compound	symmetry	case	functional	result	measured
ordered LiBr0.5Cl0.5	#156	-	DFT (r2SCAN)	E_hull 8 meV/atom; cohesion energy 3.34 eV/atom; mass density 2.36 g/cc	-
MgFeGaO4	P4122	-	r2SCAN+U	maximum magnetic moment on an individual atom 4.00 Bohr magnetons; μ_0M_s 0.00 T; ferromagnetic stabilization energy relative to the lowest competing magnetic order -8 meV per magnetic atom	-
I-42d ZnSnSb2(101) on top of P4_2/mnm ZnF2(100)	-	-	r2SCAN+rVV10	work of separation W_sep 0.412 J/m^2; minimum atom–atom distance between film and substrate 2.10 Å; interfacial dipole shift -0.571 eV	-
Na0.5Ag0.5TaO3/KTaO3 on BaTiO3(001)	-	-	a dielectric-dependent hybrid with spin–orbit coupling	VBO (Na0.5Ag0.5TaO3 relative to KTaO3) 0.511 eV; calculated Eg(Na0.5Ag0.5TaO3) 3.52 eV; calculated Eg(KTaO3) 3.77 eV	-
Y4Cu2S	#12	-	DFT (r2SCAN)	C11 94.3 GPa; C12 52.5 GPa; C13 52.3 GPa; C22 107 GPa; C23 49.7 GPa; C33 111 GPa	-
Fm-3m NaCl(110)/Pnnm CaBr2(010) interface	-	-	r2SCAN+rVV10 with HSE06 band edges	VBO (NaCl relative to CaBr2) -1.64 eV; CBO (NaCl relative to CaBr2) -0.841 eV	-
Nb3AlB8	#191	-	DFT (r2SCAN)	niobium 4d density of states at the Fermi energy per eV per niobium atom 0.76; aluminum 3p density of states at the Fermi energy per eV per aluminum atom 0.031; boron 2p density of states at the Fermi energy per eV per boron atom 0.095	-
zinc-blende AlSb	-	-	HSEsol	calculated Eg 1.7 eV	band gap = 1.6 eV
BaAu2SiSe4	#23	-	r2SCAN and r2SCAN+rVV10	index of refraction for a-polarized light 2.772; refractive index nb (E ∥ b) 2.583; index of refraction for c-polarized light 2.476	-
GeSi2S6	#15	negative charge carriers (e⁻)	HSE06 with spin–orbit coupling	Seebeck coefficient at 600 K and a carrier concentration of 1e+18 cm⁻³ -591 μV/K; Seebeck coefficient at 600 K and a carrier concentration of 1e+19 cm⁻³ -396 μV/K; Seebeck coefficient at 600 K and a carrier concentration of 1e+20 cm⁻³ -223 μV/K; Seebeck coefficient at 600 K and a carrier concentration of 1e+21 cm⁻³ -95 μV/K	-
TaRu8	#139	+1% uniaxial strain along [001]	DFT (LDA)	calculated Eg 0.0 eV	-
Zn3Sb2	#12	-	r2SCAN+rVV10	average phonon frequency ⟨ω⟩ 122 1/cm; Debye temperature from the first moment of the phonon density of states 233 K; largest frequency gap in the phonon band structure 11 1/cm; zero-point energy 22.6 meV/atom; specific isochoric heat capacity cv at T = 298 K 0.273 J/g·K	-
Na3AuH4	#31	-	hybrid DFT (HSE06)	calculated smallest direct gap 2.77 eV; calculated SOC-corrected band gap 2.69 eV; calculated direct gap Eg,dir with spin-orbit coupling included 2.71 eV	-
Hf3Zr2Ni2	#12	-	DFT (r2SCAN)	K0 124 GPa	-
tetragonal LaFeAsO (102) surface	-	top layer FeO, then As, from the bulk band edges	DFT (r2SCAN)	surface EA 3.2 eV	-
Hf4VIn3	#123	-	r2SCAN with spin–orbit coupling	orbital magnetic moment of vanadium with spins along c -0.125 Bohr magnetons; orbital magnetic moment of vanadium with spins along the a axis -0.105 Bohr magnetons	-
Ru4Al3Sn	#47	-	hybrid DFT (HSE06)	Debye characteristic temperature from elastic data 505.0 K	-
SrGaH5	#62	at 300 K	DFT (r2SCAN)	κL along a in a single 100 nm grain 1.3 W/m·K; κL ∥ c (within one 100 nm grain) 1.3 W/m·K	-
LaMg3N3	#7	-	DFT (r2SCAN)	ΔHf -1.0 eV/atom	-
C12H18Cu4I4N4	#2	-	r2SCAN+rVV10 shifted to the HSE06 gap	photon energy hν at the 1 per micron onset of direct absorption 3.82 eV; calculated absorption threshold measured from the band-gap energy 0.01 eV; photon energy hν at the 10 per micron onset of direct absorption 4.67 eV; coefficient of direct absorption for 589 nm light 0.00 per μm; ideal solar cell efficiency η (thickness L = 0.5 μm, direct absorption) 0.2 %	-
orthorhombic perovskite SrUO3	-	-	r2SCAN+U	EFG tensor eigenvalue Vzz for Sr -6.01 ×10²¹ V/m²; ηQ(Sr) 0.43; modulus of the strontium nuclear quadrupole coupling e²Qq/h 44.3 MHz; highest-frequency Sr NQR line 7.28 MHz	-
Fr2LiMoI6	#225	-	r2SCAN+U+rVV10	total magnetic moment per atom 0.0 μ_B/atom	-
HfTaGa	#46	-	N12	average DOS within approximately ±0.4 eV of the Fermi level 0.510 states/eV per atom	-
AgCu2PSe4 (101) surface	#121	top layer half a plane of Ag, then Se	DFT (r2SCAN)	surface formation energy 0.3 J/m^2	-